Compound; Symmetry; System; Theory; Remark; Mean atomic volume [Å³ per atom]; experiment
chalcopyrite LiAlTe2; -; -; HSE06 hybrid DFT; -; 30.0; -
Ti2Rh2In; P4/mbm; -; r2SCAN meta-GGA; -; 16.3; -
LaAgPoS; No. 166; -; r²SCAN+rVV10; -; 29.0; -
SnGe3; No. 160; -; PET-OMAD-S (machine-learned potential); -; 25.7; -
Ni4Co8Pd3Pt; No. 156; -; HSE06 hybrid DFT; doubtful; 13.0; -
AgSb5O13; No. 63; -; r2SCAN meta-GGA; -; 12.8; -
EuMg5; F-43m; -; MACE-MPA-0 (machine-learned potential); -; 26.3; EuMg5 (P63/mmc): volume 28.07 Å³/atom (diffraction)
C7H4BrNS; P21; -; HSE06+D3; -; 13.2; -
AgAlS2; No. 160; -; DFT (PBEsol); -; 18.0; AgAlS2 (P3m1): volume 18.14 Å³/atom (diffraction)
HfZrCo2Zn; Imm2; +2.25% uniaxial strain along [010]; OFR2; -; 15.3; -
Li5Pd6Sn; No. 65; -; r2SCAN meta-GGA; -; 13.8; -
ScRhNi2; No. 123; -; r²SCAN+rVV10; -; 13.2; -
LiLa2CuO2Se2; No. 115; -; r2SCAN meta-GGA; -; 18.4; -
Na2InSbBr6; No. 146; -; r2SCAN meta-GGA; -; 33.5; -
CsLiNpO3; Cmcm; -; r2SCAN meta-GGA; -; 17.4; -
NpPd2Si2; No. 139; -; r2SCAN meta-GGA; -; 17.4; -